crystal	space group	system	theory	result	experiment
Bi₂Cl₂F₂O	C2/m	(101̄) slab	r²SCAN+rVV10	γ_surf 0.26 J/m2	-
SnOsS	Pmn21	-	r2SCAN	static dielectric constant ε0 27.2	-
rocksalt yttrium monosulfide	-	-0.8% biaxial strain in the (001) plane	PBEsol	resistivity ρ at 300 K 18.1 micro-ohm cm	-
Cr₂O₆U	P3̄1m	-	r²SCAN+rVV10	net magnetization 0.00 μB per atom	-
Ti3Sn	Pm-3m	-	r2SCAN	highest magnetic moment on any atom 1.07 Bohr magnetons; μ0M 0.63 T; Fermi-level spin polarization magnitude 54 %; min(E_non-FM) − EFM 15 meV per magnetic atom	-
GaSb containing 10^20.53 Zn atoms/cm³, grown at 700 °C and anion richness 1 (0 = anion-poor, 1 = anion-rich)	-	-	VASP (PBEsol with hybrid band edges)	decimal logarithm of the hole number density per cubic centimetre 20.49; EA − EV 0.0107 eV; μ − μ_sat 0.00571 eV	-
In₃Ni₂	-	(0001) thin film, about 10 Å thick, with Au for the outermost In	PBE	work function 4.63 eV	-
10^20 cm⁻³ B-doped silicon grown at a temperature of 750 °C	-	-	VASP (PBEsol with hybrid band edges)	decimal logarithm of the hole number density per cubic centimetre 20.00; EA − EV 0.0274 eV; log₁₀(compensating charge density/cm⁻³) 12.42	-
cesium disulfate (Cs₂S₂O₇)	P1	-	PBEsol	crystal density 3.25 g/cm^3	-
Al₃Cs₂F₁₂Na	R3̄m	-	r²SCAN+rVV10	volume per atom 14.2 Å^3/atom	volume = 14.44 Å³/atom (diffraction)
indium(III) phosphide (InP)	-	-1.5% biaxial strain in the (001) plane, other dimensions held	PBE0@PBE	theoretical minimum direct band gap 2.143 eV	unstrained InP (F-43m): band gap = 1.35 eV (300 K)
LiTaN2	R-3m	-	r²SCAN+rVV10	volume per atom 10.3 Å^3/atom	-